formula; space group; system; theory; remark; result; experiment
Pb2MgS2Se; I4/mmm, tetragonal; -; PBEsol; -; energy of formation -0.77 eV per atom; -
Tl3LiF6; Fm-3m, cubic; -; HSE06; -; calculated band gap 4.52 eV; -
Nb3NaS6; P-31m, trigonal; -; r2SCAN; -; calculated band gap 0.00 eV; -
Cu2La; P6/mmm, hexagonal; at 2.5 GPa; optB88-vdW; -; lowest optical phonon at the zone centre (negative if imaginary) 129.1 cm⁻¹; -
PaAu3Mg2O6; P6322, hexagonal; -; HSE06; -; calculated least direct gap 3.10 eV; -
ilmenite-type MgGeO3; -; -; PET-OMAD-S (machine-learned potential); -; bulk modulus 174 GPa; bulk modulus 195 GPa (ilmenite)
RbClF2; R-3m, rhombohedral; -; HSE06; -; calculated least direct gap 5.53 eV; -
PdZnF6; P21/c, monoclinic; -; r2SCAN+rVV10; -; energy of formation -1.88 eV per atom; -
TiSn3S7Se; P3m1; -; PBE+D3(BJ); -; energy of formation -0.69 eV per atom; -
CaGeP2S6; Pc, monoclinic; -; r2SCAN+rVV10; -; static permittivity 15.9; -
D022 Al3Ti; -; -; r2SCAN; -; volume 15.7 Å³ per atom; -
La2In9Ga3; Cm; -; PET-OMat-S (machine-learned potential); -; bulk modulus 47 GPa; -
GaCuK2P2; P42/m, tetragonal; -; HSE06; -; volume 25.7 Å³ per atom; -
Fe5O8H2; Imm2, orthorhombic; -; r2SCAN; -; net moment 0.93 μB per atom; -
VMnF4; P21/c, monoclinic; -; r2SCAN+U; -; net moment 0.00 μB per atom; -
CrNb4Ge3; I4/mcm, tetragonal; -; r2SCAN, from the Fermi surface; -; mean plasma frequency 1.99 eV; -
AuSb; Fm-3m; -; PBEsol with the coupling to phonons; -; Sommerfeld coefficient γ 4.00 mJ/(mol K²); -
ZnBeS2; P-4m2, tetragonal; ε_[001] = -2.4%, uniaxial; PBEsol; -; calculated band gap 2.96 eV; -
Gd4P2Se3; Immm, orthorhombic; -; PBE; -; calculated band gap 0.40 eV; -
cubic perovskite SnBaO3; -; at 10 GPa; GW (G0W0@PBE); -; calculated band gap 3.15 eV; SnBaO3 (perovskite, Pm-3m) at ambient pressure: band gap 3.1 eV
CrBeN2; P63/mmc, hexagonal; -; MACE-MPA-0 (machine-learned potential); -; lowest optical phonon at the zone centre (negative if imaginary) 102.6 cm⁻¹; -
SnSTe; P3m1; sheet, 3 layers; vdW-DF-cx; -; density of states within about 0.2 eV of the Fermi level 0.367 states/eV per atom; -
Sn3GaZr5; P63/mcm, hexagonal; -; PBEsol; -; "mean linear thermal expansion at 300 K in the full quasi-harmonic approximation by PBEsol 9.1 10⁻⁶/K; share of the other modes' expansion at 300 K that stiffening modes cancel, by PBEsol 0.0 %; mismatch with 8 × 10⁻⁶/K of the mean linear thermal expansion from 300 to 1000 K by PBEsol 1.1 10⁻⁶/K"; -
Hg6CdCaS8; P-42m, tetragonal; -; GLLB-SC; -; hole mass (harmonic mean over directions) 0.272 m_e; -
rock-salt PbSe; Fm-3m, cubic; ε_[001] = +2.4%, uniaxial; GFN1-xTB (tight binding); -; volume 26.6 Å³ per atom; unstrained PbSe (Fm-3m): volume 28.45 Å³/atom (120 K, diffraction)
YLa2O4F; R-3m, rhombohedral; -; HSE06; -; volume 15.8 Å³ per atom; -
BiMgIn; P4/nmm, tetragonal; -; SevenNet-0 (machine-learned potential); without LO-TO splitting; top optical phonon 162 cm⁻¹; -
PbBr2; P-62m; -; r2SCAN; -; energy of formation -1.02 eV per atom; PbBr2 (Pnma): formation enthalpy -278.7 kJ/mol, or -0.9628 eV/atom (standard enthalpy quoted from a thermochemical table)
Mn3Sr2P3F; P4/nmm, tetragonal; -; r2SCAN+rVV10; -; volume 18.8 Å³ per atom; -
rock-salt ScN; Fm-3m, cubic; -; PBEsol; -; bulk modulus 215 GPa; bulk modulus 221 GPa (powder, synchrotron XRD in a diamond anvil cell to 53.9 GPa)
BeSrSiO4; P63, hexagonal; -; r2SCAN; -; "density 3.74 g/cm³; energy above competing phases -3 meV/atom; cohesive energy 6.28 eV/atom"; -
TiHfC2; P4/mmm, tetragonal; -; LDA; -; "density of states within about 0.2 eV of the Fermi level 0.150 states/eV per atom; mean Fermi velocity 5.181 10⁵ m/s"; -